Compound & Space group & Case & expt. & Theory & Static dielectric constant \\
\hline
MgZnO2 & P4/mmm & - & - & DFT-PBEsol & 16.1 \\
Li2ZrF6 & C2/c & - & - & DFT-r2SCAN & 10.7 \\
α-CsCl & Pm-3m & - & static permittivity = 7.2 & DFT (LDA) & 7.3 \\
hexagonal La₂O₃ & P3̄m1 & at 9 GPa & La2O3 (P-3m1) at ambient pressure: static permittivity = 30 (approximate) & DFT-PBEsol & 20.9 \\
w-BN & P63mc & +1% uniaxial strain along [0001] & unstrained BN (cubic): static permittivity = 7.1 (polycrystal, 298 K, hot-pressed compact of crystallites, infrared reflectivity oscillator analysis) & DFT-PBEsol & 6.9 \\
La₂GeSiO₇ & Cm & - & - & DFT-PBEsol & 12.6 \\
Ca2ZrTiO4S2 & I4mm & on the lattice of Pb2ZrTiO4S2 & - & DFT (LDA) & 20.6 \\
stishovite (SiO₂) & P4₂/mnm & shear strain of +3.6% between the [001] and [100] directions & unstrained SiO2 (amorphous): static permittivity = 3.9 (298 K) & DFT-PBE & 11.7 \\
Ba₃(PO₄)₂ & R3̄m & - & - & DFT-r2SCAN & 13.7 \\
CsLi₂BAs₂ & I4/mmm & - & - & r2SCAN+rVV10 & 10.6 \\
LiTlHfTe3 & Cmcm & - & - & DFT-r2SCAN & 45.7 \\
tetragonal BaCu₂S₂ & - & - & - & DFT-r2SCAN & 22.6 \\
AlB₂P₃O₁₂ & P1 & - & - & DFT-r2SCAN & 4.0 \\
LaYO₃ & P3̄m1 & - & LaYO3 (Pnma): static permittivity = 29 (film, La2O3 and Y2O3 combined 1:1) & DFT (LDA) & 22.5 \\
Rb₂KSc(BO₃)₂ & P3̄m1 & - & - & DFT-HSE06 & 8.6 \\
TlLaTe₂ & R3̄m & - & - & r2SCAN+rVV10 & 18.7 \\